First-principles data

Task: estimate the r2SCAN+U result for F7Fr3Ni2 (I4/mmm).
Answer: calculated smallest valence-to-conduction band separation at the same k-point 4.82 eV and calculated electronic band gap Eg with SOC included 4.39 eV

Task: estimate the hybrid DFT (HSE06) result for ordered Hg0.5Cd0.5Se2C2N2 (I-4).
Answer: calculated smallest valence-to-conduction band separation at the same k-point 3.48 eV, calculated electronic band gap Eg with SOC included 3.23 eV and calculated direct band gap with SOC 3.46 eV

Task: estimate the hybrid DFT (HSE06) result for NiTcF6 (R-3).
Answer: calculated smallest valence-to-conduction band separation at the same k-point 4.89 eV

Task: estimate the DFT (r2SCAN) result for CdH9K3Mg2 (P-3m1).
Answer: calculated smallest valence-to-conduction band separation at the same k-point 2.38 eV

Q: What does hybrid DFT (HSE06) give for Al2O7Sr2Ti (P-42_1m)?
A: The calculated smallest valence-to-conduction band separation at the same k-point is 5.50 eV.

Q: What does PBE0 give for Cs3K2Sr2Ta2O8F3 (C2/m)?
A: The calculated smallest valence-to-conduction band separation at the same k-point is 5.94 eV, the density ρ is 4.18 g/cm³ and the formation energy with respect to competing phases is 20 meV per atom.

Task: estimate the DFT (r2SCAN) result for NaAgAlF6 (P42nm).
Answer: calculated smallest valence-to-conduction band separation at the same k-point 0.67 eV

Task: estimate the hybrid DFT (HSE06) result for MgIn2Se2S2 (R-3m).
Answer: calculated smallest valence-to-conduction band separation at the same k-point 2.13 eV and calculated electronic band gap Eg with SOC included 2.09 eV

Task: estimate the GW (G0W0@r2SCAN) result for AsS3Si (C2/m).
Answer: calculated smallest valence-to-conduction band separation at the same k-point 2.68 eV, Z(VBM) 0.76, QP renormalization factor Z_CBM 0.78, calculated electronic band gap Eg with SOC included 2.60 eV and calculated direct band gap with SOC 2.65 eV

Task: estimate the DFT (r2SCAN) result for RaSrPb2O6 (Pmc21).
Answer: calculated smallest valence-to-conduction band separation at the same k-point 0.63 eV and calculated electronic band gap Eg with SOC included 0.59 eV

Q: What does hybrid DFT (HSE06) give for Ca2Mn2O9Y2 (P321)?
A: The calculated smallest valence-to-conduction band separation at the same k-point is 3.91 eV, the density ρ is 4.73 g/cm³ and the formation energy with respect to competing phases is 84 meV per atom.

Q: What does hybrid DFT (HSE06) give for β-CrO4Sr2 (Pna2_1)?
A: The calculated smallest valence-to-conduction band separation at the same k-point is 3.61 eV.
In experiments on CrO4Sr2 (I4/mmm), the band gap is 0.3 eV (film, in-plane optical conductivity).